Ag2AlSiO4 (space group P1) / r²SCAN / density: 5.00 g/cm³ / cohesive energy: 5.28 eV/atom
Li2HgI4 (space group P-4m2) / HSE / formation energy: -0.94 eV per atom
Th2Al2C3(210) surface (space group Pnnm) / r2SCAN+rVV10 / surface energy: 1.75 J/m²
Sr2GaTaO6 (space group I4/m) / MACE-MPA-0+D3(BJ) (machine-learned potential) / volume: 12.4 Å³ per atom; vs measured: volume = 12.27 Å³/atom (298 K, diffraction)
Nb3Pt (space group Cm) / r²SCAN / root-mean-square Fermi velocity: 1.86 10⁵ m/s
ordered TeI0.5Cl0.5 (space group C2/m) / HSE06+D3 / formation energy: -0.22 eV per atom
ordered Si0.75Ge0.25O2 (space group Immm) / rigid-ion Morse (force field) / energy of mixing from GeO2 and SiO2 in the P42/mnm structure: 13.33 meV/atom
NaVO3 (space group Pm) / r²SCAN / magnetic moment: 0.00 μB per atom